Simulation summary

| Crystal | Space group | Case | experiment | Functional | Remark | Result |
|---|---|---|---|---|---|---|
| CuHfSiAs (100) surface | P4/nmm | d_slab = 5.4 Å | - | DFT-HSE06 | - | density of states within about 0.2 eV of the Fermi level 0.475 states/eV per atom |
| RuTi2B2 | P4/mbm | neutral titanium vacancy (VTi), 30 atoms/cell | - | DFT-r2SCAN | - | mean outward shift of the defect site's first shell of neighbours -0.013 Å; largest shift of a host atom 0.043 Å |
| Ba2SiTe4 | P21/m | - | - | HSE06+SOC | - | undoped Seebeck coefficient with scattering by density of states (900 K) 383 μV/K |
| monoclinic Nb6C5(110)/tetragonal Sr2ZnN2(001) junction | - | - | - | r2SCAN+rVV10 | this method failed a lab check: work of separation | work of separation 1.90 J/m² |
| TaV6W5 | Immm | - | - | DFT-r2SCAN | - | permittivity at 633 nm (ε1) 3.2; permittivity at 633 nm (ε2) 24 |
| TaScLa2O7 | Imma | calculated at 300 K | - | DFT-r2SCAN | - | lattice thermal conductivity (a) 2.0 W/(m K); lattice thermal conductivity (b) 2.1 W/(m K); lattice thermal conductivity (c) 1.6 W/(m K) |
| InPtSr2O6 | P21/c | - | - | DFT-r2SCAN | - | quadrupole coupling size (In) 15.6 MHz; highest NQR line (In) 2.44 MHz |
| CoBr3 | C2/m | - | - | r2SCAN+U+rVV10 | - | mean Bader charge (Co) 1.11 e; mean Bader charge (Br) -0.37 e |
| BiLaOS2 | P4/nmm | - | - | r2SCAN+rVV10 | - | percent change of axes for 1 percent of volume (a) 0.21; percent change of axes for 1 percent of volume (c) 0.58 |
| GaSc2 | P63/mmc | - | - | DFT-r2SCAN | - | shear modulus 46.4 GPa; Young's modulus 116 GPa; Poisson ratio 0.25; density 4.35 g/cm³; hydrostatic bulk modulus 77.2 GPa; universal anisotropy index 0.48 |
| AlCuNiNb | F-43m | - | - | DFT (LDA) | - | elastic constant C44 91.78 GPa; Poisson's ratio (Hill average) 0.368; longitudinal speed of sound in a polycrystal 5.950 km/s; transverse speed of sound in a polycrystal 2.720 km/s; elastic Debye temperature 388.3 K |
| cubic BAs | F-43m | on the r2SCAN structure | smallest direct gap 4.12 eV (zinc blende, 300 K, spectroscopic ellipsometry) | LC-ωPBE | - | computed least direct gap 8.64 eV |
| SnAu2MgCa | I-4m2 | - | - | DFT-PBEsol | - | lowest optical phonon at the zone centre (negative if imaginary) 51.14 cm⁻¹ |
| ScZr2NbC4 | Cmmm | - | - | DFT-HSE06 | - | computed band gap 0.00 eV |
| Ga2Pt2Na | P4/mbm | - | - | DFT-r2SCAN | - | energy of formation -0.67 eV per atom |
| PtZrSTeSe2 | Cm | - | - | rVV10 | - | volume 24.3 Å³ per atom |
| RbBe2(BO3)F2 | R32 | holes | - | r2SCAN+SOC | - | Seebeck coefficient at 600 K (doping 1e+18 per cm³) 790 μV/K; Seebeck coefficient at 600 K (doping 1e+19 per cm³) 592 μV/K; Seebeck coefficient at 600 K (doping 1e+20 per cm³) 394 μV/K; Seebeck coefficient at 600 K (doping 1e+21 per cm³) 198 μV/K |
| BeLiN | P21/c | - | - | DFT-r2SCAN | - | bulk modulus 99 GPa |
| Ba2CN2Br2 | C2/m | neutral native bromine interstitial (Br_i), 28 atoms/cell | - | vdW-DF | - | net spin moment of the cell 1 μB; largest spin moment on one atom 0.155 μB |
| RbLiPuS3 | P21/m | - | - | DFT-HSE06 | - | computed least direct gap 1.82 eV |
| zinc-blende GaAs | - | germanium atom occupying a gallium lattice site (GeGa) | - | a hydrogen-like model (on r2SCAN's band mass) | a hydrogen-like estimate | defect's donor level by HSE06, below the conduction-band bottom 0.01 eV; defect's deepest level by HSE06, from the nearer band edge 0.01 eV |
| Ga2IrNiFe2Mn2 | P-4m2 | - | - | DFT-r2SCAN | - | states at the Fermi level 0.62 per eV per atom |
| Sr3Al2P4 | C2/c | V on Al's site | - | r2SCAN, against HSE06's band edges | - | defect's donor level, below the conduction-band bottom 1.31 eV; defect's acceptor level, above the valence-band top 1.54 eV; defect's deepest level, from the nearer band edge 0.67 eV |
| CuNiCo2N | P4/mmm | - | - | r2SCAN+SOC | - | spin magnetisation 0.85 T |